Computed values

## delafossite CuInO2 [R-3m], external pressure of 1.5 GPa
DFT (LDA) results
mean atomic volume: 13.1 Å³/atom
measured: CuInO2 (R-3m) at ambient pressure: volume = 13.60 Å³/atom (diffraction)

## LuAlF6 [C2/m]
DFT (r2SCAN) results
mean atomic volume: 14.6 Å³/atom

## MS2-LiB
DFT (r2SCAN) results
mean atomic volume: 11.4 Å³/atom

## hexagonal Rb2Te [P63/mmc]
DFT (r2SCAN) results
mean atomic volume: 42.8 Å³/atom

## orthorhombic Rb2TiAs2 [Ibam]
r²SCAN+rVV10 results
mean atomic volume: 33.4 Å³/atom

## InOF [Fddd]
r²SCAN+rVV10 results
mean atomic volume: 12.5 Å³/atom
measured: volume = 12.48 Å³/atom (diffraction)

## tetragonal Ba2RhH5 [P4/nmm]
DFT (r2SCAN) results
mean atomic volume: 16.2 Å³/atom

## anatase TiO2 [I41/amd], at 3 GPa
PET-OMAD-S (machine-learned potential) results
mean atomic volume: 11.1 Å³/atom
measured: TiO2 (I41/amd) at ambient pressure: volume = 11.36 Å³/atom (diffraction)